First-principles data

MgAl$_{2}$Si$_{2}$ [P$\bar{3}$m1]
functional: r2SCAN
density of states within about 0.2 eV of the Fermi level: 0.112 states/eV per atom

Ag$_{5}$ZnAl$_{6}$ [Cmmm]
functional: r2SCAN
reflectance (450 nm): 67 %
reflectance (550 nm): 77 %
reflectance (633 nm): 85 %
reflectance (650 nm): 86 %

Bi$_{2}$PdIrO$_{8}$ [P2/m]
functional: r2SCAN
largest spin moment within a sphere: 0.60 μB

La$_{9}$Co$_{2}$In$_{3}$ [P$\bar{3}$m1]
functional: r2SCAN
wavelength (dip in reflectance): 390 nm
reflectance (dip in reflectance): 47 %

Y$_{2}$Ga$_{3}$Sn [Pmm2]
functional: r2SCAN
permittivity at 633 nm (ε1): -0.89
permittivity at 633 nm (ε2): 39

Ba$_{2}$NpMoO$_{6}$ [I4/m]
functional: HSE06
computed least direct gap: 1.12 eV

9R-BaRuO3 [R-3m], -2.4% uniaxial strain along [11-20]
functional: HSE06
computed band gap: 0.0 eV

CaAgAs [Pnma]
functional: r2SCAN
mean phonon frequency: 132 cm-1
Debye temperature of the mean phonon frequency: 254 K
widest phonon gap: 0 cm-1
zero point energy: 24.6 meV/atom
isochoric specific heat at 298 K: 0.323 J/(g K)
observed: CaAgAs (P-62m): Debye temperature = 278 K (single crystal, calorimetric, low-temperature Cp/T fit with T^3 and T^5 terms)